Calculations on ScFe2Si2 (space group I4/mmm) (compare: elements) with DFT-LDA yield a DFT-LDA atomic volume of 13.17 Å^3/atom, a LDA-calculated formation enthalpy ΔH_f at 0 K of -0.695 eV/atom and a largest magnetic moment on any atom from DFT-LDA of 0.00 Bohr magnetons. In the lab, ScFe2Si2 (Pbcm) shows a volume of 13.44 Å³/atom (diffraction).
Calculations on Ca2MgCd (space group P4/mmm) (compare: mixture) with DFT-LDA yield a DFT-LDA atomic volume of 26.72 Å^3/atom and a LDA-calculated formation enthalpy ΔH_f at 0 K of -0.246 eV/atom.
With DFT-LDA, we obtain for Pd2CuSn (space group Fm-3m) (compare: mixture) a DFT-LDA atomic volume of 14.67 Å^3/atom and a LDA-calculated formation enthalpy ΔH_f at 0 K of -0.406 eV/atom.
With DFT-LDA, we obtain for CaNi4Ga2 (space group P4_2/mnm) (compare: mixture) a DFT-LDA atomic volume of 13.32 Å^3/atom and a LDA-calculated formation enthalpy ΔH_f at 0 K of -0.412 eV/atom.
Calculations on CsCuCd2Te3 (space group Ama2) (compare: mixture) with DFT-LDA yield a DFT-LDA atomic volume of 32.26 Å^3/atom and a LDA-calculated formation enthalpy ΔH_f at 0 K of -0.440 eV/atom.
Calculations on LaWO3N (space group Cc) (compare: mixture) with DFT-LDA yield a DFT-LDA atomic volume of 13.58 Å^3/atom and a LDA-calculated formation enthalpy ΔH_f at 0 K of -2.601 eV/atom.
With DFT-LDA, we obtain for SmAg4In (space group F-43m) (compare: mixture) (remark: 4f levels left out) a DFT-LDA atomic volume of 18.99 Å^3/atom and a LDA-calculated formation enthalpy ΔH_f at 0 K of -0.288 eV/atom.
Calculations on Mn2CuGa (space group P4/nmm) (compare: mixture) with DFT-LDA yield a DFT-LDA atomic volume of 11.41 Å^3/atom, a LDA-calculated formation enthalpy ΔH_f at 0 K of 0.022 eV/atom and a largest magnetic moment on any atom from DFT-LDA of 2.10 Bohr magnetons.
With DFT-LDA, we obtain for Heusler GdPd2Sn (compare: structure) a DFT-LDA atomic volume of 18.49 Å^3/atom, a LDA-calculated formation enthalpy ΔH_f at 0 K of -0.858 eV/atom and a largest magnetic moment on any atom from DFT-LDA of 6.93 Bohr magnetons.
With DFT-LDA, we obtain for NbPdZn2 (space group Fm-3m) (compare: mixture) a DFT-LDA atomic volume of 14.18 Å^3/atom, a LDA-calculated formation enthalpy ΔH_f at 0 K of -0.155 eV/atom and a largest magnetic moment on any atom from DFT-LDA of 0.00 Bohr magnetons.
With DFT-LDA, we obtain for Sr(N3)2 (space group Fddd) (compare: mixture) a DFT-LDA atomic volume of 13.79 Å^3/atom and a LDA-calculated formation enthalpy ΔH_f at 0 K of -0.477 eV/atom. In the lab, it shows a formation enthalpy of 8.8 kJ/mol (298 K).
Calculations on CoNiBe2 (space group Fm-3m) (compare: elements) with DFT-LDA yield a DFT-LDA atomic volume of 8.20 Å^3/atom and a LDA-calculated formation enthalpy ΔH_f at 0 K of -0.468 eV/atom.
Calculations on Li2Mg2HgCd5 (space group Amm2) (compare: elements) with DFT-LDA yield a DFT-LDA atomic volume of 18.35 Å^3/atom and a LDA-calculated formation enthalpy ΔH_f at 0 K of -0.243 eV/atom.